DFT results

Q: What does PBEsol give for Ga7P2As2Sb3 [R3m]?
A: The volume per atom is 24.4 Å3/atom.

Q: What does r2SCAN give for Sr₅Bi₃O₁₂ [P1̄]?
A: The volume per atom is 15.4 Å3/atom.

Task: estimate the HISS result for TiAu₄ [I4/m].
Answer: volume per atom 16.8 Å3/atom

Q: What does r2SCAN give for iron thiochromite [C2/m]?
A: The volume per atom is 16.9 Å3/atom.
In experiments on FeCr2S4 (Fd-3m), the volume is 17.85 Å³/atom (diffraction).

Q: What does r2SCAN give for BaSrMg10 [Pmmm]?
A: The volume per atom is 28.6 Å3/atom.

Task: estimate the PBE+D3 result for CsGdZnTe₃ [Cmcm].
Answer: volume per atom 35.4 Å3/atom
As measured, it has a volume of 35.98 Å³/atom (153 K, diffraction).

Task: estimate the SevenNet-0 (machine-learned potential) result for LaBiFe2O6 [R32].
Answer: volume per atom 12.4 Å3/atom

Task: estimate the vdW-DF3-opt2 result for WSeS [R3m].
Answer: volume per atom 19.1 Å3/atom

Task: estimate the HSE06 result for In₃Al₂Sb₃As₂ [Cm].
Answer: volume per atom 29.7 Å3/atom

Task: estimate the r2SCAN+rVV10 result for SrFeP [P4/nmm].
Answer: volume per atom 22.6 Å3/atom

Task: estimate the HSE06 result for CuZn2(AsO4)2 [P-1].
Answer: volume per atom 12.2 Å3/atom
In the lab, it shows a volume of 12.06 Å³/atom (diffraction).

Q: What does PBEsol give for HgScAu₂Si₂ [P6̄m2]?
A: The volume per atom is 17.9 Å3/atom.

Task: estimate the r2SCAN result for ZnSO4 [F-43m].
Answer: volume per atom 19.7 Å3/atom
In the lab, ZnSO4 (Pnma) shows a volume of 11.48 Å³/atom (diffraction).

Task: estimate the LDA result for Mg₃GeN [Pm3̄m].
Answer: volume per atom 14.7 Å3/atom

Task: estimate the PBEsol result for CuAl₂S₃I [Cm].
Answer: volume per atom 21.7 Å3/atom

Q: What does r2SCAN+rVV10 give for KSbSe₂ [P1̄]?
A: The volume per atom is 30.3 Å3/atom.
Experimentally, KSbSe2 (P-1) has a volume of 30.48 Å³/atom (diffraction).

Q: What does HSE06 give for NaCuSb2 [Pna21]?
A: The volume per atom is 25.1 Å3/atom.

Task: estimate the r2SCAN+rVV10 result for AuSnF₃ [P2₁/m].
Answer: volume per atom 15.6 Å3/atom

Task: estimate the r2SCAN result for MgZn2N2 [P-3m1].
Answer: volume per atom 10.9 Å3/atom

Task: estimate the r2SCAN result for TmRh4B4 [P42/nmc].
Answer: volume per atom 11.5 Å3/atom

Q: What does r2SCAN give for La4RuAu3 [Pm]?
A: The volume per atom is 26.8 Å3/atom.

Task: estimate the BEEF-vdW result for Zr₅Mo [C2/m].
Answer: volume per atom 21.8 Å3/atom

Q: What does r2SCAN give for La2Zn3Ag5 [C2]?
A: The volume per atom is 21.4 Å3/atom.

Task: estimate the r2SCAN result for Sc8Mg [Fmmm].
Answer: volume per atom 24.8 Å3/atom

Task: estimate the PBEsol result for Al₄SiS₄ [Cc].
Answer: volume per atom 20.0 Å3/atom

Q: What does PBEsol give for Au₄In₂Sb [R3̄m] (remark: doubtful: it relaxed to a cell whose proportions differ from the given one's by over 8%)?
A: The volume per atom is 21.2 Å3/atom.

Task: estimate the rigid-ion Morse (force field) result for rutile germanium oxide [P4₂/mnm].
Answer: volume per atom 9.4 Å3/atom
In experiments on it, the volume is 9.23 Å³/atom (diffraction).

Task: estimate the r2SCAN result for Nb₄AlC₃ MAX phase.
Answer: volume per atom 13.0 Å3/atom

Task: estimate the r2SCAN result for V [P63/mmc].
Answer: volume per atom 13.6 Å3/atom
Experimentally, V (Im-3m) has a volume of 13.72 Å³/atom (diffraction).

Task: estimate the PBEsol result for Hf₄ZrSnN₈ [Amm2] (uniaxial [010] strain of -1.2%).
Answer: volume per atom 11.8 Å3/atom

Q: What does r2SCAN give for K₂CuRh₃F₁₂ [C2/m]?
A: The volume per atom is 15.8 Å3/atom.

Q: What does r2SCAN give for BaMg₂PtAu [I4mm]?
A: The volume per atom is 23.9 Å3/atom.